{"formula": "Na5Hg3", "sg": "P6_3/mcm", "xc": "r²SCAN", "width of the hyperbolic energy window [eV]": 0.00, "C*": 2, "L*": 91, "redness (a*)": 0.00, "CIE b*": -2, "smallest principal value of ħω_p [eV]": 3.78}
{"formula": "rock-salt ScSb", "sg": "Fm-3m", "xc": "GGA-PBEsol", "remark": "without LO-TO splitting", "highest phonon wavenumber at q = 0 (without LO–TO splitting) [1/cm]": 221}
{"formula": "CeNb2O6", "sg": "Cmmm", "xc": "r²SCAN", "density [g/cc]": 5.68, "signed distance to the hull of all other phases (positive above) [meV/atom]": 33, "atomization energy per atom [eV/atom]": 6.92, "density of states at the Fermi energy [per eV per atom]": 0.28}
{"formula": "Pb2OsBr6", "sg": "P2_1/c", "xc": "r²SCAN+rVV10", "V/N [Å³ per atom]": 28}
{"formula": "CsBiHgSe3", "sg": "Cmcm", "xc": "r²SCAN+rVV10", "formation energy per atom [eV/atom]": -0.7}
{"formula": "UWO6", "sg": "C2/c", "xc": "r²SCAN", "calculated smallest valence-to-conduction band separation at the same k-point [eV]": 2.45}
{"formula": "α-germanium(II) selenide", "sg": "Pnma", "case": "sheet, 2 layers", "experimental value": "GeSe (orthorhombic (GeS-type, Pnma)): surface ionisation energy = 5.47 eV (photoemission)", "xc": "DFT-LDA", "surface ionization potential [eV]": 4.4}
{"formula": "ordered Si0.375Ge0.625", "sg": "Pmm2", "case": "+1.5% biaxial strain in the (100) plane, other dimensions held", "xc": "r²SCAN", "remark": "without LO-TO splitting", "highest phonon wavenumber at q = 0 (without LO–TO splitting) [1/cm]": 447}
{"formula": "ordered Hf0.5Zr0.5Si", "sg": "Amm2", "xc": "r²SCAN+rVV10", "V/N [Å³ per atom]": 17}
{"formula": "MAX-phase Zr2InN", "xc": "r²SCAN+rVV10", "width of the hyperbolic energy window [eV]": 0.00, "C*": 3, "L*": 79, "redness (a*)": -3, "CIE b*": 1, "smallest principal value of ħω_p [eV]": 3.62}
{"formula": "NaLi3PdH4", "sg": "I4mm", "xc": "r²SCAN", "density [g/cc]": 2.73, "signed distance to the hull of all other phases (positive above) [meV/atom]": 26, "atomization energy per atom [eV/atom]": 2.54, "density of states at the Fermi energy [per eV per atom]": 0.04}
{"formula": "ordered Cs0.2Li0.8Cl", "sg": "Cmmm", "xc": "GGA-PBE", "density [g/cc]": 2.43, "signed distance to the hull of all other phases (positive above) [meV/atom]": 29, "atomization energy per atom [eV/atom]": 3.31}
{"formula": "Ru2TiSi", "sg": "Fm-3m", "xc": "r²SCAN", "density [g/cc]": 8.72, "atomization energy per atom [eV/atom]": 6.45}
{"formula": "InS", "case": "sheet, two layers, turned 180°, S over In", "xc": "PET-OMat-S+D3(BJ) (machine-learned potential)", "bilayer E_bind per unit area [J/m^2]": 0.292}
{"formula": "K3AsI", "sg": "P-6m2", "case": "no spin", "xc": "r²SCAN+rVV10", "density [g/cc]": 2.57, "atomization energy per atom [eV/atom]": 2.26, "density of states at the Fermi energy [per eV per atom]": 0.299}
{"formula": "thallium monoiodide", "sg": "Cmcm", "xc": "Pollmann-Büttner model on r²SCAN+rVV10, with the ions' screening", "direct exciton binding energy including phonon screening [eV]": 0.0195, "direct exciton radius aX (lattice polarisation included) [angstrom]": 23.0}
{"formula": "tritin tetraoxide", "sg": "P2_1/c", "xc": "HSE", "calculated smallest valence-to-conduction band separation at the same k-point [eV]": 2.76}
{"formula": "cuprous aluminum tetrabromide", "sg": "P-42c", "xc": "HSE06+D3", "net magnetization [μB/atom]": 0.0}
{"formula": "Lu2MnO4", "sg": "Fd-3m", "xc": "r²SCAN+U", "density [g/cc]": 7.98, "signed distance to the hull of all other phases (positive above) [meV/atom]": 77}
{"formula": "Cs2BiGaBr6", "sg": "Fm-3m", "xc": "r²SCAN+rVV10", "conduction-band density of states effective mass [m_e]": 0.83, "lightest principal electron mass [m_e]": 0.27, "largest principal value of the conduction-band effective mass tensor [m_e]": 0.27, "CB to CB+1 separation ΔE at the CBM k-point [eV]": 0.00, "hole density-of-states effective mass [m_e]": 0.07, "minimum eigenvalue of the hole effective-mass tensor [m_e]": 0.07}
{"formula": "BaPt2P2", "sg": "I4/mmm", "case": "wavelength: 633, thickness: 10", "xc": "GGA-PBEsol", "C*": 3, "solar absorptance of a flat surface [%]": 47, "light transmittance τv for a 10-nm-thick layer [%]": 51, "width of the hyperbolic energy window [eV]": 0.00}
{"formula": "Cs2PtIrO4", "sg": "Amm2", "xc": "r²SCAN", "signed distance to the hull of all other phases (positive above) [meV/atom]": 55}
{"formula": "AgCu", "sg": "P3m1", "xc": "DFT-LDA", "density of states within about 0.2 eV of the Fermi energy [states/eV per atom]": 0.283, "average vF [10⁵ m/s]": 11.38}
{"formula": "NbSiS2Br6", "sg": "P-1", "xc": "r²SCAN+D4", "formation energy per atom [eV/atom]": -1.0}
{"formula": "LaPtAgSn2", "sg": "P4/nmm", "xc": "r²SCAN", "density [g/cc]": 9.57, "signed distance to the hull of all other phases (positive above) [meV/atom]": -14, "atomization energy per atom [eV/atom]": 4.58, "density of states at the Fermi energy [per eV per atom]": 0.35}
{"formula": "Ni2PtSi", "sg": "I4/mcm", "xc": "PBEsol with the coupling to phonons", "linear specific heat coefficient [mJ/(mol K²)]": 2.49}
{"formula": "K2Ca2CuO2(CO3)2", "sg": "Ccce", "xc": "r²SCAN", "V/N [Å³ per atom]": 12}
{"formula": "Pb2ZrSnO6", "sg": "P4/mmm", "xc": "GGA-PBEsol", "remark": "doubtful", "direction-averaged hole mass mh (harmonic mean) [m_e]": 1.652}
{"formula": "molybdenum", "sg": "Im-3m", "experimental value": "volume = 15.57 Å³/atom (diffraction)", "xc": "DFT-LDA", "V/N [Å³ per atom]": 15}
{"formula": "HoNiBi2", "sg": "P4/nmm", "xc": "r²SCAN", "density [g/cc]": 11.23, "signed distance to the hull of all other phases (positive above) [meV/atom]": 92, "density of states at the Fermi energy [per eV per atom]": 0.55}
{"formula": "Sr3LaMn2O8", "sg": "Amm2", "xc": "r²SCAN+U", "remark": "the magnetic order is undecided", "net magnetization [μB/atom]": 0.5}
{"formula": "anatase-type zirconium(IV) oxide", "xc": "r²SCAN", "net magnetization [μB/atom]": 0.0}